1. hexagonal AuGaV in P-62m, on the lattice of VIrGa: HSE06 density of states within about 0.2 eV of the Fermi level 0.275 states/eV per atom, spin polarisation near the Fermi level 55.85 %, largest spin moment on one atom 2.349 μB
2. CaIn2Pb in P4/mmm: LAK density of states within about 0.2 eV of the Fermi level 0.432 states/eV per atom, mean Fermi velocity 8.258 10⁵ m/s
3. cubic AuMgY2 in Fm-3m, -1% biaxial strain in the (111) plane: r²SCAN density of states within about 0.2 eV of the Fermi level 0.687 states/eV per atom, mean Fermi velocity 4.166 10⁵ m/s, energy relative to the unstrained cell 2.032 meV/atom, mean in-plane stress, positive in tension -1.331 GPa
4. tetragonal MgScZr in P4/nmm: TASK density of states within about 0.2 eV of the Fermi level 0.691 states/eV per atom
5. tetragonal C5Hf4Nb in I4/m: GGA-PBEsol density of states within about 0.2 eV of the Fermi level 0.205 states/eV per atom, shear modulus (Hill average) 202.9 GPa, Young's modulus (Hill average) 484.7 GPa, elastic constant C11 559.2 GPa, elastic constant C12 126.9 GPa, elastic constant C13 109.0 GPa
6. MoPt in Amm2: HSE06 density of states within about 0.2 eV of the Fermi level 0.530 states/eV per atom
7. orthorhombic Al2Mo3Ti3 in Pmm2: LDA density of states within about 0.2 eV of the Fermi level 1.367 states/eV per atom
8. TaB in Cmcm, +4.5% shear strain between [100] and [010]: HSE03 density of states within about 0.2 eV of the Fermi level 0.190 states/eV per atom, mean Fermi velocity 7.110 10⁵ m/s, energy relative to the unstrained cell 18.02 meV/atom, shear stress 11.51 GPa
9. ZrTi2Se6 in R-3, +4.5% biaxial strain in the (0001) plane, other dimensions held: optB86b-vdW density of states within about 0.2 eV of the Fermi level 0.333 states/eV per atom
10. hexagonal CuNb6P2 in P-62m, on the lattice of Zr6CuP2: GGA-PBEsol density of states within about 0.2 eV of the Fermi level 0.966 states/eV per atom
11. 1T-SiTe2, -1% uniaxial strain along [11-20]: r²SCAN density of states within about 0.2 eV of the Fermi level 0.393 states/eV per atom, mean Fermi velocity 5.201 10⁵ m/s
12. Zr4O2SbS in P-6m2: r²SCAN+SOC density of states within about 0.2 eV of the Fermi level 0.485 states/eV per atom
13. tetragonal Ir6ScV in P4/mmm, +2.25% shear strain between [100] and [001]: LDA density of states within about 0.2 eV of the Fermi level 0.783 states/eV per atom
14. cubic MnPt in Pm-3m, on the lattice of NiMn: LDA (VWN) density of states within about 0.2 eV of the Fermi level 1.177 states/eV per atom, mean Fermi velocity 3.979 10⁵ m/s, spin polarisation near the Fermi level -24.45 %, largest spin moment on one atom 3.212 μB; vs measured: unstrained MnPt (P4/mmm): ordered moment 4.3 μB (powder, for Mn, 295 K, neutron diffraction)
15. 1T-Te2Zr, +1.5% uniaxial strain along [1-100]: r²SCAN+rVV10 density of states within about 0.2 eV of the Fermi level 0.210 states/eV per atom, mean Fermi velocity 3.777 10⁵ m/s
16. trigonal AlMoSi in P3_212: LDA density of states within about 0.2 eV of the Fermi level 0.539 states/eV per atom
17. AlNbRhRu, slab cut parallel to the (110) plane, about 8 Å thick, with Ga for the outermost Al: HSEsol density of states within about 0.2 eV of the Fermi level 0.384 states/eV per atom
18. hexagonal AlPd2Y in P6_3/mmc, at 6 GPa: r²SCAN density of states within about 0.2 eV of the Fermi level 0.529 states/eV per atom
19. hexagonal N2OSnTi4 in P-6m2, (11-20) facet, 6.1 Å film: r²SCAN density of states within about 0.2 eV of the Fermi level 0.631 states/eV per atom
20. tetragonal Co2Sb2TaV in P-4m2: GGA-PBEsol density of states within about 0.2 eV of the Fermi level 0.841 states/eV per atom, spin polarisation near the Fermi level 89.48 %, largest spin moment on one atom 1.725 μB
21. hexagonal CuIn3La3Pt2 in P-62m, +4.5% shear strain between [0001] and [1-100]: optB86b-vdW density of states within about 0.2 eV of the Fermi level 0.614 states/eV per atom
22. tetragonal AuF4Rb in P4/mmm: GGA-PBEsol density of states within about 0.2 eV of the Fermi level 0.155 states/eV per atom
23. orthorhombic CN2Nb2Ru2 in Imm2: r²SCAN+SOC density of states within about 0.2 eV of the Fermi level 0.437 states/eV per atom
24. Al3CuNi2Y3, slab cut parallel to the (10-10) plane, about 12 Å thick (on the ordered crystal's own axes), with Er for the outermost Y: GGA-PBEsol density of states within about 0.2 eV of the Fermi level 1.440 states/eV per atom, spin polarisation near the Fermi level -48.54 %, largest spin moment on one atom 2.444 μB